Computed values

We ran rev-vdW-DF2 on CdSnO2 (space group P4mm) and found that its hole eff. mass (directional harmonic avg.) is 0.726 mₑ. We ran r²SCAN on AlB2-type ThAl2 and found that its r2SCAN electron-phonon resistivity at 300 K in the lowest-resistivity direction is 16.73 μΩ cm, its resistivity anisotropy ρ_max/ρ_min (r2SCAN) is 1.49, its ρph(77 K) from Ziman's formula with r2SCAN is 2.78 μΩ cm, its r2SCAN phonon-limited TCR at 300 K is 0.38 % per K, its Drude relaxation time at 300 K is 57.5 fs and its ħω_p (r²SCAN) is 2.13 eV. When K3WOHS4 (space group #31) is calculated with r2SCAN+rVV10, the enthalpy of formation is -1.31 eV/atom. We ran GFN1-xTB (tight binding) on cubic AlP (+2% uniaxial strain along [001]) and found that its average volume per atom is 21.7 A^3/atom. We ran GGA-PBEsol on alpha-GeTe (space group #160) and found that its lowest zone-center optical phonon frequency (negative if imaginary) is 77.44 1/cm. When CsHg (space group #166) is calculated with r2SCAN+rVV10, the energy barrier for interlayer sliding is 0.16 meV Å⁻² and the interlayer slip barrier (harder-to-shear interface if there are two) is 0.16 meV Å⁻². When ordered Ta0.5Nb0.5C (space group #164) is calculated with GGA-PBEsol, the θD from elastic constants is 586.0 K. We ran HSE on W3O6(BO3)2 (space group #1) and found that its calculated smallest valence-to-conduction band separation at the same k-point is 4.06 eV. We ran r2SCAN+rVV10 on Ba3Sb2Te6 (space group #2) and found that its density ρ is 5.31 g/cm^3, its energy relative to competing phases is 154 meV per atom and its cohesive energy of the solid is 3.54 eV/atom. When Ac2SnTe4Se3 (space group #38) is calculated with r2SCAN+rVV10, for the best-conducting or the mean polarisation (remark: above a zero of ε1 at 2.89 eV that is too damped to count), the lowest plasmon energy for the most conductive or the average polarisation is 14.48 eV. We ran r²SCAN on Bi2Al2Cr2O9 (space group #55) and found that its enthalpy of formation is -2.17 eV/atom. We ran r²SCAN on Mg2RhH6 (space group #225) and found that its lowest zone-center optical phonon frequency is -156 1/cm and its highest Γ-point phonon frequency without LO–TO splitting is 1824 1/cm. When cubic SrF2 is calculated with PW91, the calculated Eg^dir is 7.181 eV. We ran PBEsol+DMFT at 600 K, paramagnetic on Sr3Fe2O5Cl2 (space group I4/mmm) and found that its largest equal-time local moment along one axis in DMFT is 4.67 Bohr magnetons, its largest long-time local moment (z component, paramagnetic DMFT) is 4.6 Bohr magnetons and its Eg (DMFT, paramagnetic) is 2.7 eV. Experimentally, it has a band gap of 2.2 eV (ellipsometry). We ran phonons alone in r2SCAN, at 300 K on LaCuSn (space group P63/mmc) and found that its electron mean free path at 300 K is 22.5 nm. We ran r²SCAN on YBO2Se (space group #36) and found that its ratio of maximum to minimum directional lattice thermal conductivity at 300 K from the Boltzmann transport equation with the r2SCAN functional is 4.38, its r2SCAN BTE phonon thermal conductivity κph in the direction of poorest heat conduction at 300 K is 1.47 W m⁻¹ K⁻¹, its r2SCAN average phonon linewidth-to-frequency ratio at 300 K is 6.2 %, its lattice thermal conductivity along the most conductive direction at 300 K (BTE, r2SCAN) is 6.42 W m⁻¹ K⁻¹, its Λ at κ_cum/κL = 0.5 (r2SCAN phonon BTE, 300 K) is 13.5 nm and its Tr(κL)/3 of the isotopically pure material at 300 K (BTE, r2SCAN functional) is 3.75 W m⁻¹ K⁻¹. We ran SCAN on antifluorite Mg2Sn (on the lattice of Mg2Pb) (remark: without LO-TO splitting) and found that its top zone-centre optical mode is 208 1/cm. When unstrained Mg2Sn (antifluorite, Fm-3m) is measured, the highest zone-centre phonon is 221 cm⁻¹ (ceramic, 300 K, Raman spectroscopy). When HgF (space group #139) is calculated with r2SCAN with independent particles and HSE06's gap, the spread in the absorption edge across light polarizations is 0.71 eV. When HfMoN2 (space group P-6m2) is calculated with GGA-PBEsol, the B0 is 310 GPa. When LiLu4AlSe8 (space group #216) (-2.4% biaxial strain in the (110) plane) is calculated with GGA-PBEsol, the hole eff. mass (directional harmonic avg.) is 0.361 mₑ, the ΔE vs. the undeformed cell is 7.731 meV per atom and the average in-plane normal stress (+ tensile, − compressive) is -1.997 GPa. We ran VASP (PBE) on a 1 µm GaP film with a doping density of 1 × 10^15 cm^-3 and found that its electrical breakdown voltage is 41.2 V, its electron drift velocity vn at electrical breakdown is 0.737 10⁷ cm/s and its field strength for a hole impact ionisation rate of 10⁴ per cm is 0.376 MV/cm. When B2NAs (space group #115) is calculated with HSE, the calculated Eg^dir is 0.766 eV. We ran r2SCAN+U on RbNbO3 (space group #160) and found that its magnetization M is 0.00 Bohr magnetons per atom. We ran r²SCAN on Nb3CN2 (space group I4/mmm) and found that its calculated Eg is 0.00 eV.